The element copper (Cu) has an electron affinity of 1.24 eV. Zinc (Zn) has no positive electron affinity: its atomic anion is unbound. For gallium (Ga), the electron affinity is 0.30 eV. In the gas phase, germanium (Ge) has an electron affinity of 1.23 eV as a free atom. For arsenic (As), the electron affinity is 0.80 eV. The electron affinity of selenium (Se) is 2.02 eV.